First-principles data

| compound | space group | case | theory | remark | result | experimental value |
|---|---|---|---|---|---|---|
| Ti3MoRh | Cmcm | (001) surface, 6.6 Å film | HSE12s | - | electronic DOS in a window of about ±0.2 eV centered on the Fermi energy 0.658 states/eV per atom | - |
| La2Zn3 | Cmcm, No. 63 | - | r²SCAN | - | net magnetization 0.1 μB/atom | - |
| ordered W0.5Mo0.5S2 | Pm, No. 6 | - | HSE06+D3 | - | calculated smallest direct gap 2.17 eV; calculated band gap with SOC 1.21 eV; calculated density 6.78 g/cc; decomposition energy (negative if stable) -2 meV/atom | W0.5Mo0.5S2 (alloy, P63/mmc): smallest direct gap 1.92 eV (80 K, reflectance), band gap 1.4 eV (photoluminescence at ambient conditions) |
| KFe(CO3)2 | R-3, No. 148 | - | r2SCAN+U | - | in-plane (ab) hole effective mass 3.1 m₀ | - |
| MnAg4Au3 | C2/m, No. 12 | - | r²SCAN | - | Mn 3d PDOS per atom integrated over occupied states 5.4; occupied Mn 3d band center relative to the Fermi level -3.77 eV; Ag 4d PDOS per atom integrated over occupied states 9.9; occupied Ag 4d band center relative to the Fermi level -4.83 eV; Au 5d PDOS per atom integrated over occupied states 9.8; occupied Au 5d band center relative to the Fermi level -4.46 eV | - |
| FePd2Be15 | P3m1, No. 156 | - | GGA-PBEsol | - | G-modulus 131 GPa; E-modulus 305 GPa | - |
| Au2Zn2Sb | I4/mmm, No. 139 | - | r²SCAN | - | 11 component of the elastic stiffness tensor in Voigt notation 103 GPa; 12 component of the elastic stiffness tensor in Voigt notation 101 GPa; 13 component of the elastic stiffness tensor in Voigt notation 81.3 GPa; 33 component of the elastic stiffness tensor in Voigt notation 170 GPa; 44 component of the elastic stiffness tensor in Voigt notation 35.7 GPa; 66 component of the elastic stiffness tensor in Voigt notation 26.9 GPa | - |
| Li3Pt2Ge2 | R-3m, No. 166 | - | r²SCAN | - | total DOS at the Fermi energy calculated with SOC 0.31 per eV per atom | - |
| NiRuIr6 | P4/mmm | - | r²SCAN | - | compression modulus 344 GPa | - |
| TiVIn2 | P4/mmm | - | r²SCAN | - | interband contribution to ε2 at 3 eV 15; interband contribution to ε2 at 5 eV 13 | - |
| C8HCsN4O2 | P-1, No. 2 | - | r2SCAN+rVV10 | without LO-TO splitting | highest optical phonon frequency at Γ 3173 cm^-1 | - |
| Na3GaSe3 | P21/c, No. 14 | - | r2SCAN+rVV10 | - | V/N 25 A^3/atom | - |
| LiMgAuSn | F-43m, No. 216 | electron transport | r2SCAN + spin-orbit coupling | The undoped crystal's own electrons and holes change the coefficient by 10 μV/K or more up to 10²¹ per cm³ at 300 K, up to 10²¹ at 600 K and up to 10²¹ at 900 K, and the second set's often at heavier doping and lower temperature too. Those values hang on the overlap, and on giving electrons and holes the same relaxation time. r2SCAN can close a real gap. HSE06 gives these bands no gap | thermopower at 600 K for a doping level of 1e+18 cm⁻³ -1 uV/K; thermopower at 600 K for a doping level of 1e+19 cm⁻³ -1 uV/K; thermopower at 600 K for a doping level of 1e+20 cm⁻³ -1 uV/K; thermopower at 600 K for a doping level of 1e+21 cm⁻³ -6 uV/K | - |
| saltonseaite (K3NaMnCl6) | R-3c, No. 167 | - | r2SCAN+U+rVV10 | - | high-frequency edge of the phonon DOS 258 cm^-1; maximum ωLO(Γ) 258 cm^-1; mean vibrational frequency 138 cm^-1; Debye temperature from the first moment of the phonon density of states 265 K; largest phonon band gap 0 cm^-1; energy of zero-point lattice vibrations 25.7 meV/atom | - |
| CuAu3Zn2 | Cmmm | - | r²SCAN | - | interband contribution to ε2 at 0.5 eV 45; interband contribution to ε2 at 0.75 eV 26; interband contribution to ε2 at 1 eV 8.7; interband contribution to ε2 at 1.25 eV 4.4; interband contribution to ε2 at 1.5 eV 2.7; interband contribution to ε2 at 2 eV 2.4 | - |
| glassy 43.9Al2O3·25.9HfO2·20.1SiO2·10.1ZrO2 | - | - | r2SCAN+rVV10 | a learned potential made the glass; this method failed its lab check; its conductivities tend to be low | κAF(600 K) 1.30 W/(m K) | - |
| DyIrGe2 | Immm | - | r²SCAN | - | density of states at the Fermi level 0.28 per eV per atom | - |
| rock salt MgO | - | O vacancy next to an Al-on-Mg substitution | PBE0 | at or just beyond a band edge in HSE06 | (+/0) defect level above the top of the valence band 7.03 eV; (+/0) defect level below the bottom of the conduction band 0.25 eV | - |
| Li3ScTi2Se6 | C2/m | - | r²SCAN | - | E_f -1.5 eV atom⁻¹ | - |
| Cu3Se2S | Cmcm, No. 63 | - | r²SCAN | - | V/N 19 A^3/atom | - |
| Ba3C | P63/mcm, No. 193 | - | r2SCAN+D3 | - | calculated density 3.76 g/cc; decomposition energy (negative if stable) 333 meV/atom; electronic DOS g(EF) 0.54 per eV per atom | - |
| LaPd6Si6 | Ibam | - | r²SCAN | - | absorption cross section per unit volume of a small sphere in water from 400 to 700 nm 14 μm²/μm³; absorption cross section per unit volume of a small sphere in water from 700 to 1350 nm 4.9 μm²/μm³ | - |
| Zn2GeSiP4 | I-4, No. 82 | Al-on-Ge substitution | HSE | - | (0/-) defect level above the top of the valence band 0.04 eV; (0/-) defect level below the bottom of the conduction band 1.85 eV | - |
| C2H12Br4HgN2O | P21/m, No. 11 | - | HSE | - | calculated bandgap 3.6 eV | - |